{"formula": "monoclinic Ag₂CdGeTe₂Se₂", "sg": "C2", "xc": "DFT-HSE06", "computed band gap [eV]": 1.0}
{"formula": "C13H10N4O", "sg": "P-1", "xc": "r2SCAN+rVV10", "computed band gap [eV]": 2.4}
{"formula": "trigonal Ti₂SiMoC₄", "sg": "P3m1", "case": "biaxially strained by -2% in the (0001) plane", "xc": "DFT (LDA)", "computed band gap [eV]": 0.0}
{"formula": "BaSrIn2Al2", "sg": "P4mm", "xc": "rMS-RPBEl", "computed band gap [eV]": 0.0}
{"formula": "orthorhombic Mg-Ag compound MgAg", "sg": "Pnma", "expt.": "MgAg (Pm-3m): band gap = 0 eV (metallic, no gap)", "xc": "DFT-r2SCAN", "computed band gap [eV]": 0.0}
{"formula": "PbCd2SSe2", "sg": "Imm2", "xc": "HISS+SOC", "computed band gap [eV]": 1.7}
{"formula": "rhombohedral LaPuN₂ (lanthanum plutonium nitride)", "sg": "R3̄m", "xc": "DFT-HSE06", "computed band gap [eV]": 0.0}
{"formula": "orthorhombic Ag₅BiS₄ (silver bismuth sulfide)", "sg": "Immm", "xc": "DFT-HSE06", "computed band gap [eV]": 1.0}
{"formula": "trigonal Cd₆SeTe₅", "sg": "P3m1", "xc": "DFT-r2SCAN", "computed band gap [eV]": 0.9}
{"formula": "Ag2ZnSnTe2S2", "sg": "Fmm2", "xc": "GW (G0W0 from HSE06)", "computed band gap [eV]": 0.5}
{"formula": "TlCrMo2O8", "sg": "Pnma", "xc": "DFT-HSE06", "computed band gap [eV]": 4.2}
{"formula": "rock-salt cesium hydride", "expt.": "band gap = 4.4 eV (at zero pressure)", "xc": "r2SCANh", "computed band gap [eV]": 3.3}
{"formula": "trigonal HfSSe", "sg": "P3m1", "case": "P = 4 GPa", "xc": "vdW-DF2", "computed band gap [eV]": 0.4}
{"formula": "monoclinic Sr₂CmOsO₆", "sg": "P2₁/c", "xc": "DFT-HSE06", "computed band gap [eV]": 1.9}
{"formula": "MnGaO3", "sg": "P-1", "xc": "DFT-HSE06", "computed band gap [eV]": 3.2}
{"formula": "orthorhombic YMnS₃ (yttrium manganese sulfide)", "sg": "Pnma", "xc": "DFT-HSE06", "computed band gap [eV]": 0.0}
{"formula": "NbMoRu", "sg": "P4/nmm", "xc": "DFT-HSE06", "computed band gap [eV]": 0.0}
{"formula": "Ge4AsP3", "sg": "I4mm", "case": "at 6 GPa", "xc": "HSEsol", "computed band gap [eV]": 0.0}
{"formula": "CsHI", "sg": "Immm", "xc": "DFT-HSE06", "computed band gap [eV]": 5.1}
{"formula": "orthorhombic barium zinc oxysulfide", "sg": "Cmcm", "case": "geometry: r2SCAN", "expt.": "optical gap = 3.9 eV (give or take 0.3, at an unstated temperature, by diffuse-reflectance spectroscopy)", "xc": "r2SCAN0", "computed band gap [eV]": 4.4}
{"formula": "tetragonal SrRuIrSi₂ (strontium ruthenium iridium silicide)", "sg": "I4̄m2", "xc": "HSEsol", "computed band gap [eV]": 0.0}
{"formula": "monoclinic Mg-Zn-Ga compound Mg₂ZnGa₃", "sg": "Cm", "xc": "DFT-r2SCAN", "computed band gap [eV]": 0.0}
{"formula": "trigonal mercury telluride", "sg": "P3₂21", "case": "-2.4% [0001] uniaxial strain", "expt.": "unstrained HgTe (F-43m): band gap = 0.0 eV (300 K)", "xc": "DFT-HSE06", "computed band gap [eV]": 1.3}
{"formula": "rhombohedral Nb₂SiSe₂", "sg": "R3̄m", "xc": "vdW-DF3-opt1", "computed band gap [eV]": 0.0}